formula	space group	system	functional	remark	result	lab value
Ti2AlCu	P4mm	-	PET-OMat-S (machine-learned potential)	-	lowest optical phonon at the zone centre (negative if imaginary) 152.1 cm⁻¹	-
K2SnI6	I4/m	-	r²SCAN	-	electronic permittivity 5.05	-
GdIr4Be	Cmmm	-	r²SCAN	-	largest atomic moment 7.00 μB; magnetisation 0.00 T; size of the spin polarisation at Fermi level 0.0 %	-
Ta2CN2	P-3m1	compare: mixture	DFT-LDA	-	volume in LDA 12.23 Å³ per atom; formation energy in LDA -0.795 eV per atom	-
Tl3SbS3	R3m	-	r²SCAN, averaged at 300 K	-	mean hole mass 1.03 mₑ	hole mass = 0.196 m_e (light holes, 10 K, from exciton line shapes in wavelength-modulated reflection)
Ca2Pd3Al	R-3m	-	r²SCAN	-	formation energy -0.82 eV/atom	-
Li2Th3Si3H	P-62m	-	r²SCAN	-	magnetic moment 0.12 μB/atom	-
B19 MoPt	-	+2.25% biaxial strain in (010), no Poisson relaxation	GGA-PBEsol	-	electron-phonon coupling constant λ 0.564; electrons' mean free path at 300 K 4.851 nm	-
Fe3Co3Si2	R3m	-	r²SCAN	-	density 7.66 g/cm³; energy above competing phases -18 meV/atom; cohesive energy 5.07 eV/atom; states at Fermi level 0.18 per eV per atom	-
LiNbTeO6	P312	-	r²SCAN	without LO-TO splitting	highest zone-center phonon 722 cm-1	-
Li2GeN2	I4/mmm	-	GGA-PBEsol	-	lowest optical phonon at the zone centre (negative if imaginary) 167.2 cm⁻¹; mean electronic relative permittivity 4.368; long-wavelength refractive index (mean over directions) 2.090; birefringence (extraordinary less ordinary index) 0.484	-
SrCd2P2	P-3m1	-	GGA-PBEsol	without LO-TO splitting	highest zone-center phonon 256 cm-1	-